Computed values

crystal, space group, system, functional, remark, result
scheelite SrWO4, I41/a, ion: Mn2+, "a hybrid's calculation of manganese's light (HSE06 ΔSCF on r2SCAN+U's structure, scaled to measurement)", -, photon energy of Mn(II) emission 2.35 eV
TaNiPt, "Amm2, orthorhombic", "SL with (m, n) = (1, 1)", SevenNet-l3i5 (machine-learned potential), -, ΔH_f -0.55 eV per atom
"glassy SiAlTiOxNy (Si:Al:Ti = 73:17:10, O:N = 67:33)", -, -, r²SCAN, a learned potential made the glass, formation energy per atom -2.259 eV per atom
glassy O₀.₆La₀.₄, -, gadolinium atom occupying a lanthanum site, HSE, this method failed its lab check; a learned potential made the glass, σ of ε(+1/0) − E_VBM over sites 0.27 eV
Ac₂Lu₂Te₅S, "Cm, monoclinic", -2.4% equibiaxial strain in (010), GGA-PBEsol, without LO-TO splitting, ω_max(Γ) 215 1/cm
Ce₂GaAl₅, "Amm2, orthorhombic", -, r²SCAN, -, net magnetization 0.00 Bohr magnetons per atom
Cs₂TlBr₅, "Pnma, orthorhombic", -, r2SCAN+rVV10, -, ΔH_f -1.38 eV per atom
ScPt2Al, Fm-3m, -, r²SCAN, -, Drude plasma energy ħΩ_p 6.54 eV; root-mean-square Fermi velocity 7.91 ×10⁵ m/s; ρ_0λ product 9.31 ×10⁻¹⁶ Ω m²
Tl₂InVF₆, "P1̄, triclinic", -, r2SCAN+U, -, computed minimum direct energy gap 1.81 eV; computed band gap with SOC 1.73 eV
CdIn₂S₄ (cadmium indium sulfide), "Fd3̄m, cubic", -, r²SCAN, -, lattice vibrational free energy at 50 K 34 meV per atom; lattice vibrational free energy at 100 K 30 meV per atom; lattice vibrational free energy at 200 K 11 meV per atom; lattice vibrational free energy at 298 K -18 meV per atom; lattice vibrational free energy at 600 K -149 meV per atom; lattice vibrational free energy at 1000 K -382 meV per atom
CaBe2Ge2-type TbIr₂Si₂, -, Mössbauer hyperfine parameters of 193Ir, r²SCAN, -, ⟨δ⟩ relative to Ir metal 0.72 mm/s
SrCu₂TiS₄, "I222, orthorhombic", -, r²SCAN, -, main component V_zz of the EFG tensor at S 3.67 ×10²¹ V/m²; electric field gradient asymmetry η at the sulfur nucleus 0.18; abs(C_Q) for S 6.16 MHz; max. NQR freq. (S) 3.10 MHz
ZrTa3N6, P21/m, -, r2SCAN+DMFT at 600 K, -, relative DMFT spectral weight of the magnetic ions at the poorer gap edge (taken as 0 for no gap or a gap set by a wide band) 0.00 %
CsNaMg₂As₂, "P4mm, tetragonal", -, r²SCAN, -, ρ_calc 3.360 g cm⁻³; nearest-neighbor distance averaged over all atoms 2.939 Å; unit cell dimension a 4.479 Å; cell length c 8.729 Å; mean Cs-site bond distance (CN = 13) 4.019 Å
BeZnSi₂As₄, "I4̄, tetragonal", -, GGA-PBEsol, -, direction-averaged hole mass m_h (harmonic mean) 0.203 mₑ; G_VRH 50.87 GPa; VRH Young's modulus 125.5 GPa; c11 126.4 GPa; c12 53.60 GPa
CsAgCdTe₂, "I4̄m2, tetragonal", -, mBEEF, -, ΔH_f -0.72 eV per atom
Li₂PaUN₄, "I4̄m2, tetragonal", -, HSE, -, computed minimum direct energy gap 2.55 eV
Ba(AsF₃)(AsF₆)₂, "P2₁2₁2₁, orthorhombic", -, r2SCAN shifted to the HSE06 gap, -, long-wavelength index of refraction 1.43; high-frequency dielectric constant 2.04; refractive index at 589 nm 1.44; optical birefringence (λ → ∞) 0.007; optical birefringence at 589 nm 0.008; Abbe number (ν_d) 75
Ca4BiSe2I, I4/mmm, -, HLE16, -, direction-averaged hole mass m_h (harmonic mean) 0.542 mₑ
C₃₆H₂₈CuN₂O₂, "P1̄, triclinic", -, HSE, -, computed band gap 2.80 eV
CoNiSi, "Pnma, orthorhombic", -, r²SCAN, -, ΔH_f -0.42 eV per atom
Cu₂SO₄ (copper(I) sulfate), "Fddd, orthorhombic", -, HSE, -, computed minimum direct energy gap 3.04 eV; computed band gap with SOC 2.99 eV
BaBiO₂(NO₃), "Cm, monoclinic", conduction electrons, r2SCAN + spin-orbit coupling, -, maximum power factor divided by relaxation time at room temperature 5.7 ×10¹⁰ W/(m K² s); maximum power factor divided by relaxation time at 600 K 5.6 ×10¹⁰ W/(m K² s); maximum power factor divided by relaxation time at 900 K 4.6 ×10¹⁰ W/(m K² s)
Bi₃GaS₆, "Cmc2₁, orthorhombic", "(010)-oriented surface, terminated by 2 S over S and 3 Bi, from the bulk band edges", r2SCAN+rVV10, -, valence band maximum below the vacuum level 6.39 eV